Calculated properties

## hexagonal close-packed Mg, biaxially strained by +1.5% in the (0001) plane
r2SCAN results
atomic volume: 23.1 Å³/atom
experimental value: unstrained Mg (P63/mmc): volume 23.24 Å³/atom (diffraction)

## BSb in Fmm2, sheet, 3 layers
rev-vdW-DF2 results
remark: doubtful: the cells may differ in a second way, such as a distortion that only some of them made, so their differences needn't come from the stated change
cleavage energy: 0.13 J/m²

## Cl2Cu5Fe3S6 in P-4m2, tetragonal
r2SCAN results
largest site-resolved magnetic moment: 3.38 Bohr magnetons
saturation magnetization: 0.00 T
ferromagnetic stabilization energy relative to the lowest competing magnetic order: -374 meV per magnetic atom

## intermetallic Th7Fe3 in P6_3mc, hexagonal, compare: elements
LDA results
LDA equilibrium volume: 23.30 Å³/atom
LDA formation energy: -0.131 eV/atom
maximum local magnetic moment (LDA): 0.00 Bohr magnetons

## RbNaTe in Pnma
r2SCAN+rVV10 results
atomic volume: 35.4 Å³/atom

## orthorhombic P2Si in Pnma, orthorhombic
r2SCAN+rVV10 results
heat of formation: -0.15 eV/atom

## La3FeSb6 in C2
r2SCAN results
heat of formation: -0.89 eV/atom

## hafnium titanium carbide Hf2TiC3 in Immm, orthorhombic
PBEsol results
remark: without LO-TO splitting
highest Γ-point phonon frequency: 684 cm⁻¹

## α-AlLiO2, at a pressure of 3 GPa
PBEsol results
lowest zone-centre optic mode frequency (negative when imaginary): 269.9 cm⁻¹
mean κ_lat (T = 300 K): 27.20 W/(m·K)
300 K lattice thermal conductivity (LTC) transverse to the c axis: 35.15 W/(m·K)
c-axis κ_lat at room temperature: 11.31 W/(m·K)
mean κ_lat of the monoisotopic crystal at room temperature: 28.47 W/(m·K)
experimental value: AlLiO2 (P41212) at ambient pressure: thermal conductivity 13.5 W/(m K) (300 K, experimental value quoted from Ortiz et al.)

## beryllium chromium fluoride Be4CrF11 in Pmna, orthorhombic
r2SCAN+U+rVV10 results
ρ_calc: 1.85 g/cm3
ΔE vs. competing phases: 45 meV/atom

## mercury hydride HgH2 in P4_2/mnm, tetragonal
HSEsol results
computed Eg^dir: 3.543 eV

## lithium nickel hydride Li3NiH in Pm-3m, cubic
r2SCAN results
net magnetization: 0.01 μB per atom

## CaHO2V in I4/mcm, tetragonal
r2SCAN results
wavenumber of the lowest optical phonon at the Γ point: -80 cm⁻¹
highest zone-centre vibrational wavenumber excluding the longitudinal-optical (LO) shift: 2016 cm⁻¹

## AsInO4 in Cmcm, orthorhombic
r2SCANh results
atomic volume: 13.0 Å³/atom

## indium gallium oxide InGa3O6 in Cm, monoclinic
HSE06@PBE results
computed band-gap energy: 3.58 eV
experimental value: (In0.25Ga0.75)2O3 (alloy): band gap 4.55 eV (film)

## lithium indium antimonide LiIn2Sb in P4/mmm, tetragonal
r2SCAN results
net magnetization: 0.00 μB per atom